{"formula": "TiNb₄Mn₅", "sg": "P4/mmm, #123", "xc": "r2SCAN", "room-temperature resistivity [micro-ohm cm]": 6.0}
{"formula": "V₄ZnInN₂", "sg": "P-6m2, #187", "xc": "r2SCAN", "room-temperature resistivity [micro-ohm cm]": 41.4}
{"formula": "HfVAl2", "sg": "I4/mmm", "xc": "r2SCAN", "room-temperature resistivity [micro-ohm cm]": 18.7}
{"formula": "CuNiSb", "sg": "P4/nmm, #129", "case": "with the lattice vectors of RhNiSb", "xc": "r2SCAN", "room-temperature resistivity [micro-ohm cm]": 18.4}
{"formula": "AgCuAu₂", "sg": "Pmm2, #25", "xc": "r2SCAN", "room-temperature resistivity [micro-ohm cm]": 4.5}
{"formula": "tetragonal copper manganese arsenide", "xc": "PBEsol", "room-temperature resistivity [micro-ohm cm]": 32.0, "expt.": "MnCuAs (P4/nmm): resistivity 160 μΩ cm (film, in the basal plane, 300 K, dc transport)"}
{"formula": "Ag (silver)", "sg": "R-3m, #166", "xc": "r2SCAN", "room-temperature resistivity [micro-ohm cm]": 2.0, "expt.": "Ag (Fm-3m): resistivity 1.6 μΩ cm (bulk)"}
{"formula": "IrPt₃", "sg": "I4/mmm, #139", "xc": "r2SCAN", "room-temperature resistivity [micro-ohm cm]": 14.6}